Computed values

Calculations on Ca2BiF (calcium bismuth fluoride) in P2_1/c with DFT-HSE06 yield a theoretical band gap of 1.5 eV.
With r2SCAN+rVV10, we obtain for rhombohedral Bi2Se3(0001) with a rhombohedral NiTiO3(0001) overlayer a work of separation of 0.55 J/m², a shortest distance across of 2.63 Å and an interface dipole of 0.09 eV.
Calculations on intermetallic Mg3CuAg2In3 in P-62m with DFT-r2SCAN yield a quadrupole coupling size (In) of 125 MHz and a highest NQR line (In) of 20.8 MHz.
With DFT-r2SCAN, we obtain for Ba3Bi2O7 (barium bismuth oxide) in I4/mmm a shear modulus of 51.8 GPa, a Young's modulus of 133 GPa, a Poisson ratio of 0.29, a density of 7.37 g/cm³, a hydrostatic bulk modulus of 104 GPa and a universal anisotropy index of 0.19.
With r2SCAN+SOC, we obtain for electrons in Au2Bi in Fd-3m (remark: The undoped crystal's own electrons and holes change the coefficient by 10 μV/K or more up to 10²¹ per cm³ at 300 K, up to 10²¹ at 600 K and up to 10²¹ at 900 K, and the second set's often at heavier doping and lower temperature too. Those values hang on the overlap, and on giving electrons and holes the same relaxation time. r2SCAN can close a real gap) a Seebeck coefficient at 300 K (doping 1e+18 per cm³) of 0 μV/K, a Seebeck coefficient at 300 K (doping 1e+19 per cm³) of 0 μV/K, a Seebeck coefficient at 300 K (doping 1e+20 per cm³) of 0 μV/K and a Seebeck coefficient at 300 K (doping 1e+21 per cm³) of -1 μV/K.
Calculations on Fr2NpS4 (francium neptunium sulfide) in I4/mmm with r2SCAN+rVV10 yield a nearest neighbours (Np–S) of 2.44 Å and a nearest neighbours (Fr–S) of 3.65 Å.
With DFT-r2SCAN, we obtain for LaMg2Ga4 in Immm a resistivity at 300 K of a square wire 8 nm wide in r2SCAN, with any correction for spin-orbit coupling of 35.8 μΩ cm, a Drude lifetime of the electrons at 300 K in r2SCAN, with any correction for spin-orbit coupling of 8.7 fs, a phonon-limited resistivity at 77 K by Ziman's formula in r2SCAN, with any correction for spin-orbit coupling of 6.07 μΩ cm, a plasma energy in r2SCAN of 4.07 eV, a rise of the phonon-limited resistivity with temperature at 300 K in r2SCAN, with any correction for spin-orbit coupling of 0.354 % per K and a ratio of the highest to the lowest resistivity by direction in r2SCAN, with any correction for spin-orbit coupling of 3.73.
With HSE06+SOC, we obtain for conduction-band electrons in ordered W0.25Mo0.75SeS in P3m1 a Seebeck coefficient at 900 K (doping 1e+18 per cm³) of -470 μV/K, a Seebeck coefficient at 900 K (doping 1e+19 per cm³) of -365 μV/K, a Seebeck coefficient at 900 K (doping 1e+20 per cm³) of -175 μV/K and a Seebeck coefficient at 900 K (doping 1e+21 per cm³) of -76 μV/K.
Calculations on RbTaWO6 (rubidium tantalum tungsten oxide) in Imma with DFT-r2SCAN yield a theoretical band gap of 3.3 eV. In experiments on RbTaWO6 (Fd-3m), the band gap is 3.8 eV (powder).
With DFT-r2SCAN, we obtain for the interface between RuAl and c-BN(110) an interface energy of 3.67 J/m².
Calculations on Sr2ZnPN in P2_1/m with r2SCAN+SOC yield a undoped Seebeck coefficient (best conducting, 600 K) of 739 μV/K, a undoped Seebeck coefficient (best conducting, 900 K) of 498 μV/K, a undoped Seebeck coefficient (second, 600 K) of -472 μV/K, a undoped Seebeck coefficient (second, 900 K) of -316 μV/K, a undoped Seebeck coefficient (third, 600 K) of -277 μV/K and a undoped Seebeck coefficient (third, 900 K) of -271 μV/K.
Calculations on intermetallic CaRhSn in P-62m with DFT-r2SCAN yield a states at the Fermi level per eV per atom of its element (Ca 3d) of 0.24, a states at the Fermi level per eV per atom of its element (Rh 4d) of 0.45, a states at the Fermi level per eV per atom of its element (Sn 5s) of 0.055 and a states at the Fermi level per eV per atom of its element (Sn 5p) of 0.54.
With r2SCAN+rVV10 with HSE06 band edges, we obtain for ordered In0.875Ga0.125P in F-43m a p type limit above valence band of -0.38 eV and a n type limit below conduction band of -0.68 eV.
Calculations on Li2MgZnH6 in R3 with r2SCAN+D3(BJ) yield a static dielectric constant of 13.
With DFT-r2SCAN, we obtain for a dilute F solute on N's site in rock-salt ZrN in Fm-3m a heat of solution at saturation of 1.66 eV and a change of volume of 4.1 Å³ per solute atom.
With DFT-r2SCAN, we obtain for 9R Li an electrons outside the atoms per formula unit of 0.83.
With derived from HSE06, and from the study of self-trapping (r2SCAN, with the carrier's self-interaction removed), with any spin-orbit correction, we obtain for ordered CsIn0.5Al0.5F3 in Fm-3m a theoretical band gap, with any spin-orbit shift, less the depth of the self-trapped hole's level of 1.49 eV.
Calculations on intermetallic Sr3Mg4Pd4 in Immm with DFT-r2SCAN yield an elastic constant (C11) of 76.7 GPa, an elastic constant (C12) of 46.4 GPa, an elastic constant (C13) of 34.9 GPa, an elastic constant (C22) of 73.8 GPa, an elastic constant (C23) of 31.8 GPa and an elastic constant (C33) of 85.3 GPa.
With r2SCAN+DMFT at 600 K with a fixed double counting, we obtain for intermetallic Ti6AuIn in Pm-3 a magnetic ions' share of the states at the poorer edge of the gap by DMFT, taken as 0 if there is no gap or a wide band sets it of 0.00 %.
With DFT-r2SCAN, we obtain for K4BaF6 in R-3c a mean electron effective mass of 0.58 m_e.
Calculations on YInO3 (yttrium indium oxide) in R-3c with DFT-r2SCAN yield an electrons per atom (filled shells, O 2p) of 5.0 and a band centre from the valence band top (filled shells, O 2p) of -1.81 eV.
With r2SCAN+rVV10 shifted to the HSE06 gap, we obtain for MnTiS4 in P2/m a refractive index at 589 nm (along b) of 3.38, a refractive index at 589 nm (at 48° from c) of 3.30 and a refractive index at 589 nm (at 30° from a) of 3.82.
Calculations on Hf3PdC (hafnium palladium carbide) in Cmcm with DFT-r2SCAN yield a plasma frequency of 2.64 eV, a rms Fermi velocity of 2.84 ×10⁵ m/s, a resistivity times mean free path of 22.5 ×10⁻¹⁶ Ω m², a lowest plasma frequency of 1.76 eV, a highest plasma frequency of 3.40 eV and a resistivity times mean free path along best axis of 14.2 ×10⁻¹⁶ Ω m².
With PBEsol+DMFT at 600 K with a fixed double counting, we obtain for NiAs-type NbS in P63/mmc a magnetic ions' share of the states at the poorer edge of the gap by DMFT, taken as 0 if there is no gap or a wide band sets it of 0.00 %.
Calculations on Na2AgAsS4 in I-4 with r2SCAN+rVV10 shifted to the HSE06 gap yield a refractive index at 589 nm (across c) of 2.50 and a refractive index at 589 nm (along c) of 2.31.
With DFT-HSE06, we obtain for a substitutional Cu impurity at the Si site in 3C-SiC in F-43m an emission width at 300 K (hole capture at charge -1) of 0.35 eV.
Calculations on rock-salt NaBr with a photodiode's simulation (drift-diffusion, with HSE06's gap and AMSET on r2SCAN's bands) yield a photodiode bandwidth of 2.14 GHz, a bandwidth-efficiency product of 2.14 GHz, a saturation current density of 102.4 A/cm² and a quantum efficiency at 193 nm of 100 %.
Calculations on Ca2AgAu4Si3 (calcium silver gold silicide) in P-4m2 with DFT-r2SCAN yield a nearest neighbours (Au–Si) of 2.37 Å, a nearest neighbours (Ag–Au) of 2.66 Å and a nearest neighbours (Ca–Au) of 3.26 Å.
With r2SCAN+rVV10, we obtain for SrSn2P2 in P-3m1 an absorption of a small sphere in water (400 to 700 nm) of 4.7 μm²/μm³ and an absorption of a small sphere in water (700 to 1350 nm) of 0.90 μm²/μm³.
Calculations on Pr2Ti2O7 in P21 with DFT-r2SCAN yield a bulk modulus of 155 GPa.
Calculations on CsPrCdTe3 (cesium praseodymium cadmium telluride) in Cmcm with r2SCAN+rVV10 yield a volume of 39 Å³/atom. Experimentally, it has a volume of 38.59 Å³/atom (293 K, diffraction).
With DFT-r2SCAN, we obtain for ScHf3N4 in Pm-3m a volume of 11 Å³/atom.